Computed values

Calculations on Cd2Cs3Cl7 (I4/mmm) with PBE yield a density ρ of 3.64 g/cm³, a formation energy with respect to competing phases of 4 meV atom⁻¹ and a cohesion energy of 2.76 eV atom⁻¹. Calculations on RbScO2 (P63/mmc) with r2SCAN+rVV10 yield a density ρ of 4.67 g/cm³ and a cohesion energy of 5.69 eV atom⁻¹. Calculations on Nb4CN3 (P4/mmm) with r²SCAN yield a V/N of 11 Å³ per atom. Calculations on Cu2CaSi2 (I4/mmm) with PBEsol yield a V/N of 16 Å³ per atom. In experiments on Cu2CaSi2 (I4/mmm), the volume is 16.32 Å³/atom (diffraction). Calculations on AlCo4Fe3 (P4/mmm) with r²SCAN yield a density ρ of 7.81 g/cm³, a formation energy with respect to competing phases of -2 meV atom⁻¹, a cohesion energy of 4.87 eV atom⁻¹ and a DOS at the Fermi level of 0.18 per eV per atom. Calculations on GaMnLa (P4/nmm) with r²SCAN yield a magnetisation μ_0M computed with the r²SCAN functional of 0.00 T. Calculations on ilmenite-type MnZnO3 with r²SCAN yield a density ρ of 5.75 g/cm³ and a cohesion energy of 4.53 eV atom⁻¹. Calculations on RuHfB (P-62m) with SevenNet-0 (machine-learned potential) (remark: doubtful: it relaxed to a cell whose proportions differ from the given one's by over 8%) yield a V/N of 13 Å³ per atom. Calculations on HgCdSe2 (R3m) with PET-OMAD-S (machine-learned potential) yield a lowest q = 0 optical phonon frequency ν_opt (minus sign if imaginary) of 25.47 cm^-1. Calculations on PbCa2S3 (Immm) with r²SCAN yield a net magnetic moment μ of 0.0 μB per atom. Calculations on CdBaSbH (P3m1) with r²SCAN yield a density ρ of 5.93 g/cm³ and a cohesion energy of 2.76 eV atom⁻¹. With r2SCAN+rVV10, we obtain for TlK3Br4 (Pm-3m) a density ρ of 3.78 g/cm³, a formation energy with respect to competing phases of 6 meV atom⁻¹ and a cohesion energy of 3.10 eV atom⁻¹. With PBE+D3(BJ), we obtain for a free-standing 2D crystal of SnSSe (P3m1) (2L) a cleavage energy Ecl of 0.3 J m-2. With r²SCAN, we obtain for BiSnTe (P-3m1) a net magnetic moment μ of 0.0 μB per atom. With PBEsol, we obtain for Cu2MgSc (Fm-3m) a density ρ of 5.20 g/cm³ and a DOS at the Fermi level of 0.63 per eV per atom. Calculations on 1T-TiLiSe2 with PBEsol yield a density ρ of 5.001 g/cm³, a mean nearest-neighbour distance of 2.592 Å, a cell length a of 3.559 Å, a unit-cell parameter c of 6.439 Å and a mean bond length between the Se site and its 6 nearest neighbours of 2.611 Å. Experiment gives it a = 3.644, c = 6.48 Å. Calculations on MoLiCs2Cl6 (R-3) (u: 5.0, double counting: following, kelvin: 600) with PBEsol+DMFT at 600 K with U = 5 eV yield a minimum of the magnetic-ion character at the VBM and at the CBM (DMFT, 0 if gapless or if the gap is set by a wide band) of 80 %. Calculations on SnVMn2 (Fm-3m) with PBEsol yield a density ρ of 8.86 g/cm³ and a DOS at the Fermi level of 0.64 per eV per atom. Calculations on AuCs3Se2 (R-3c) with PBE yield a density ρ of 4.53 g/cm³, a formation energy with respect to competing phases of -62 meV atom⁻¹ and a cohesion energy of 2.74 eV atom⁻¹. With PBE, we obtain for B2 PdCu (Pm-3m) (+2.4% biaxial strain in the (001) plane) a V/N of 14 Å³ per atom. In the lab, unstrained PdCu (Pm-3m) shows a volume of 13.34 Å³/atom (diffraction). With rev-vdW-DF2, we obtain for Sn2TeBr2 (R-3m) a net magnetic moment μ of 0.0 μB per atom. With HSE06, we obtain for PdLi2Cl4 (Cmce) a calculated band gap Eg of 3.1 eV. Calculations on Ag2Lu (P6_222) with r²SCAN yield a calculated band gap Eg of 0.0 eV. With PBEsol, we obtain for rock-salt rubidium bromide (Fm-3m) a Hill-averaged Poisson ratio of 0.287, a longitudinal wave velocity of the polycrystalline aggregate of 2.603 km s⁻¹, a transverse acoustic velocity vT in polycrystalline form of 1.424 km s⁻¹ and a Debye temperature (elastic) of 138.2 K. In the lab, it shows a Poisson's ratio of 0.298 (NaCl structure, polycrystal, 298 K, Voigt-Reuss-Hill average of single-crystal constants, from single-crystal elastic constants), a longitudinal speed of sound of 2.591 km/s (isotropic speed), a transverse speed of sound of 1.387 km/s (rock salt, single crystal, 295 K, Hill average of single-crystal constants, ultrasonic pulse) and a Debye temperature of 131 K (calorimetric, limit T to 0 K).